{"compound": "Sn₀.₆₂Al₀.₃₈O₁.₈₁ glass", "method": "r²SCAN+rVV10", "remark": "a learned potential made the glass", "ρ [g/cm^3]": 5.62}
{"compound": "schiavinatoite (BNbO₄)", "method": "r2SCAN meta-GGA", "computed electronic band gap [eV]": 3.1}
{"compound": "LaCoAlGa", "space_group": "Cmc2₁", "method": "TM", "remark": "doubtful: it includes the strain energy of another functional's geometry", "enthalpy of formation [eV per atom]": -0.5}
{"compound": "Nb₂IrCo", "space_group": "R3̄m", "method": "BLYP", "computed electronic band gap [eV]": 0.0}
{"compound": "Ca2Ag5Zn5", "space_group": "Pmmm", "system": "neutral Ca vacancy (next to 6 Ag and 12 Zn), 24-atom cell, from the pure elements", "method": "r2SCAN meta-GGA", "E_form [eV]": 2.5}
{"compound": "LiCe₂HO₃", "space_group": "Immm", "method": "r2SCAN meta-GGA", "enthalpy of formation [eV per atom]": -2.7}
{"compound": "BaNi₂As₄", "space_group": "Fddd", "method": "r2SCAN meta-GGA", "worst-axis ρ0λ [×10⁻¹⁶ Ω m²]": 33.9}
{"compound": "KAg3Br6", "space_group": "Cmmm", "method": "r²SCAN+rVV10", "imaginary part of the dielectric constant due to interband transitions at 0.5 eV": 23, "imaginary part of the dielectric constant due to interband transitions at 0.75 eV": 5.2, "imaginary part of the dielectric constant due to interband transitions at 1 eV": 6.5, "imaginary part of the dielectric constant due to interband transitions at 1.25 eV": 3.2, "imaginary part of the dielectric constant due to interband transitions at 1.5 eV": 2.9, "imaginary part of the dielectric constant due to interband transitions at 2 eV": 2.2}
{"compound": "BiSI", "space_group": "P3m1", "method": "r²SCAN0", "computed electronic band gap [eV]": 3.3, "measured": "BiSI (Pnma): optical gap 1.58 eV (light polarised E perpendicular to c)"}
{"compound": "HfZrO₄", "space_group": "Pc", "system": "Al_Hf-La_Hf complex, ordered alloy", "method": "r2SCAN meta-GGA", "remark": "the host may rearrange around Al_Hf–La_Hf(0)", "metastable (-/0) level relative to the valence band maximum [eV]": 0.92}
{"compound": "Zn₄TeSe₃", "space_group": "P4̄3m", "system": "Se_Zn defect", "method": "r²SCAN+rVV10 with HSE06 band edges", "remark": "further charges may be stable", "zero-phonon line (ZPL) for hole capture at q = -2 [eV]": 1.41, "relaxation energy for hole capture in charge state -2 [eV]": 0.26, "average phonon energy for hole capture in charge state -2 [meV]": 19, "lower-bound Huang-Rhys factor for capture of a hole by the defect with charge -2": 13.5, "ΔEb (classical, nonradiative hole capture, q = -2) [eV]": 1.25, "peak photon energy emitted if hole capture by the -2 charge state is radiative [eV]": 1.15}
{"compound": "Ti₃NiZn₂", "space_group": "P4/mmm", "method": "r2SCAN meta-GGA", "minimum Ti–Ni interatomic distance [Å]": 2.60, "minimum Ti–Zn interatomic distance [Å]": 2.72}
{"compound": "CdS(101̄0)–Co₃B interface", "method": "r²SCAN with HSE06 band edges", "remark": "this method failed its lab check", "n-type SBH [eV]": 0.28, "p-type SBH [eV]": 1.88}
{"compound": "amorphous Ni80Pd20", "method": "r2SCAN meta-GGA", "remark": "a learned potential made the glass", "harmonic specific heat at 500 K [J/(g K)]": 0.356, "harmonic specific heat at 600 K [J/(g K)]": 0.359}
{"compound": "MnPd", "space_group": "Pm3̄m", "method": "revTPSS", "enthalpy of formation [eV per atom]": -0.3}
{"compound": "Mg₆GaO₈", "space_group": "Fm3̄m", "system": "V_Mg⁰ defect, Mg-rich chemical potentials", "method": "r2SCAN meta-GGA", "E_form [eV]": 8.5}
{"compound": "melilite-type Ca₂BeSi₂O₇", "system": "calculated at 300 K", "method": "r2SCAN meta-GGA", "median mean free path (MFP) of heat-conducting phonons [nm]": 18, "median group speed of heat-conducting phonon modes [km/s]": 3.9, "median phonon scattering time for heat-carrying modes [ps]": 3.9}
{"compound": "Sr₂LaAg₆", "system": "film with its surfaces parallel to the (101̄0) planes, thickness ≈ 14 Å, indexed as {11-20} in the underlying hexagonal cell, Cu substituted for the outermost Ag", "method": "HSE06 hybrid DFT", "remark": "doubtful", "average DOS within approximately ±0.2 eV of the Fermi level [states/eV per atom]": 0.388}
{"compound": "3R-CuAlO₂", "method": "rigid-ion Morse (force field)", "mean atomic volume [A^3/atom]": 10, "measured": "volume 10.04 Å³/atom (diffraction)"}
{"compound": "YCu₃", "space_group": "Pmmn", "method": "r2SCAN meta-GGA", "worst-axis ρ0λ [×10⁻¹⁶ Ω m²]": 19.4}
{"compound": "Ba₃Ge₄Se", "space_group": "Pnma", "method": "r²SCAN+rVV10", "mass density [g/cm^3]": 5.14, "formation energy ΔEcp relative to the most competing phases [meV atom⁻¹]": 34, "crystal binding energy relative to isolated atoms [eV per atom]": 4.27}
{"compound": "Mg₄IrPdSi₂", "space_group": "P6̄m2", "method": "r2SCAN meta-GGA", "average on-site force constant of Mg [N/m]": 94, "average on-site force constant of Ir [N/m]": 189, "average on-site force constant of Pd [N/m]": 128, "average on-site force constant of Si [N/m]": 145}
{"compound": "CrTi₂HfN₄", "space_group": "R3m", "system": "at 6 gigapascals", "method": "DFT (PBEsol)", "relative change in volume ΔV/V0 [%]": -2.003}
{"compound": "La2CoTi3O10", "space_group": "I-4m2", "method": "r²SCAN+U", "minimum Ti–O interatomic distance [Å]": 1.79, "minimum Co–O interatomic distance [Å]": 2.06, "minimum La–O interatomic distance [Å]": 2.50}
{"compound": "Ba₃LuYS₆", "space_group": "R3̄c", "method": "r²SCAN+rVV10", "enthalpy of formation [eV per atom]": -2.5}
{"compound": "Fr₂MoF₅", "space_group": "P4/mmm", "method": "r²SCAN+U", "ab-plane effective electron mass [m₀]": 0.49, "effective mass of electrons along the crystallographic c axis [m₀]": 0.64}
{"compound": "Pm-3m FeCo(110) on Fd-3m ZnAl2O4(110)", "method": "r²SCAN+rVV10", "minimum interfacial distance [Å]": 1.84, "interface dipole potential step ΔV [eV]": 0.0515}
{"compound": "Sr₅AgGa₂", "space_group": "I4/mcm", "method": "r2SCAN meta-GGA", "Ag 4d electron count per atom (filled states)": 9.9, "band center ε_4d − EF of occupied Ag states [eV]": -4.68, "Ga 4s electron count per atom (filled states)": 1.5, "band center ε_4s − EF of occupied Ga states [eV]": -5.69, "Ga 4p electron count per atom (filled states)": 3.1, "band center ε_4p − EF of occupied Ga states [eV]": -1.11}
{"compound": "Cd3ZnSe4", "space_group": "C2/m", "method": "r2SCAN meta-GGA", "mean atomic volume [A^3/atom]": 22}
{"compound": "TiGa₃(001) (I4/mmm)/CaF₂(110) (Fm3̄m)", "method": "r²SCAN+rVV10", "minimum interfacial distance [Å]": 2.20, "interface dipole potential step ΔV [eV]": 2.66}
{"compound": "La₅Sc₄Pt₄", "space_group": "I4/m", "method": "r2SCAN meta-GGA", "electronic DOS at the Fermi energy [per eV per atom]": 1.04}
{"compound": "Pb₂ZrTiO₆(110) (I4mm) [perovskite (100)] on a PtP₂(100) (Pa3̄) substrate", "method": "r²SCAN+rVV10 with HSE06 band edges", "valence-band edge of Pb₂ZrTiO₆ above that of PtP₂ [eV]": -1.90}